Crystal, Space group, System, Method, Remark, Result, experimental value
Ta2V2C3, "C2/m, no. 12", -, r2SCAN, -, volume 11.3 Å³ per atom, -
C8H6O4, P-1, -, r2SCAN+rVV10 shifted to the HSE06 gap, -, direct absorption edge (α = 1 μm⁻¹) 3.69 eV; computed onset–gap separation (E_onset − E_gap) 0.09 eV; direct absorption edge (α = 10 μm⁻¹) 3.69 eV; coefficient of direct absorption for 589 nm light 0.00 per μm; ideal solar cell efficiency for a 0.5 μm thick absorber with direct absorption only 0.6 %, -
NbWHfC3, P3m1, -, HSE06, -, lowest Γ-point phonon frequency excluding acoustic modes (imaginary reported as negative) 90.11 cm⁻¹, -
Ba3GeO, Pnma, "(100) surface, ending in 2 Ba over Ge, from the bulk band edges", r2SCAN+rVV10, -, surface ionization energy 1.80 eV, -
LiSbS2, R-3, "(4-1-32) surface, ending in half a plane of Li6Sb6S10 over S, from the bulk band edges", r2SCAN, -, surface ionization energy 5.93 eV, -
Ti4FeZn, P4/mmm, "(110) surface, 10.4 Å film", PBEsol, -, average nearest-neighbour interatomic distance 2.566 Å; slab thickness between the outermost nuclei 8.220 Å; shortest interatomic distance 2.393 Å, -
film of cubic Li2Se(110) on cubic Y3Al5O12(110), -, -, r2SCAN+rVV10, -, minimum atom–atom distance between film and substrate 1.83 Å, -
a-Zr0.3333O0.6667, -, "v_Zr center, mean over sites", HSE06, this method failed its lab check; a learned potential made the glass, transition level ε(2−/3−) measured from the VBM 2.42 eV; transition level ε(2−/3−) measured down from the CBM 2.78 eV; transition level ε(3−/4−) measured from the VBM 1.83 eV; transition level ε(3−/4−) measured down from the CBM 3.38 eV; transition level ε(2−/4−) measured from the VBM 2.13 eV; transition level ε(2−/4−) measured down from the CBM 3.08 eV, -
TaPd3/BAs(001) interface, -, -, r2SCAN, -, interfacial energy γ 0.91 J/m², -
B20 NiSi, "P213, no. 198", -, r2SCAN, -, plasma frequency ωp 2.88 eV; √⟨v_F²⟩ 3.52 ×10⁵ m/s; bulk resistivity × electron mean free path 21.8 ×10⁻¹⁶ Ω m², NiSi (Pnma): plasma energy = 3.8 eV (Drude fit to optical constants)
Sc3VRu4(110) surface, "P4/mmm, no. 123", 4.4 Å film, HSE06, -, electronic density of states near the Fermi level (within about 0.2 eV) 0.315 states/eV per atom, -
FePt5Ga2, "Cmmm, no. 65", -, "r2SCAN, for its lowest face", -, γs 1.58 J/m²; workfunction ϕ 5.10 eV, -
CaY2O4, "Fd-3m, no. 227", -, r2SCAN, -, heat capacity per unit mass at constant volume and 298 K 0.507 J/(g K), -
BiSiSe3, R-3, "N on Se's site, in the growth that favours it most", r2SCAN+rVV10 with HSE06 band edges, -, defect formation energy E^f for a mid-gap Fermi level 2.75 eV, -
2H-WSe2, -, v_Se center, HSE06, -, "spectral width of the emission at T = 300 K (h⁺ capture, initial q = -1) 0.19 eV", -
TeO2, "P-1, no. 2", -, r2SCAN+rVV10, -, C24 9.6 GPa; C25 9.9 GPa; C26 -2.4 GPa; C34 -5.9 GPa; C35 15.0 GPa; C36 -10.7 GPa, -
Rb3YPu2S6, "C2/m, no. 12", -, r2SCAN+rVV10, -, first-neighbor distance r(Y–S) 2.77 Å; first-neighbor distance r(Pu–S) 2.82 Å; first-neighbor distance r(Rb–S) 3.31 Å, -
CuSe, F-43m, -, r2SCAN, -, dip position in the reflection spectrum 500 nm; reflectivity at the dip 9 %, -
AuSbS, "C2/m, no. 12", -, HSE06, -, computed Eg 0.00 eV, -
VCr4Ir5, "P4/mmm, no. 123", -, r2SCAN, -, plasma frequency ωp 4.47 eV; √⟨v_F²⟩ 3.05 ×10⁵ m/s; bulk resistivity × electron mean free path 8.63 ×10⁻¹⁶ Ω m²; min. plasma freq. 3.45 eV; maximum Drude plasma frequency 4.91 eV; figure of merit ρλ along the optimal transport axis 7.18 ×10⁻¹⁶ Ω m², -
Bi5CuS8, "C2, no. 5", -, r2SCAN, -, C11 73.4 GPa; C12 36.4 GPa; C13 33.6 GPa; C22 87.3 GPa; C23 21.9 GPa; C33 65.2 GPa, -
ordered ZnTe0.75Se0.25, "P-43m, no. 215", "N_Te center, in the growth that favours it most", r2SCAN+rVV10 with HSE06 band edges, -, defect formation energy E^f for a mid-gap Fermi level 1.55 eV, -
Ba5SeS3Te, "Imm2, no. 44", -, PBEsol, doubtful, average electron effective mass 0.43 m_0, -
HfPd7Ge2, "I4/mmm, no. 139", -, r2SCAN, -, g(EF) 0.21 per eV per atom, -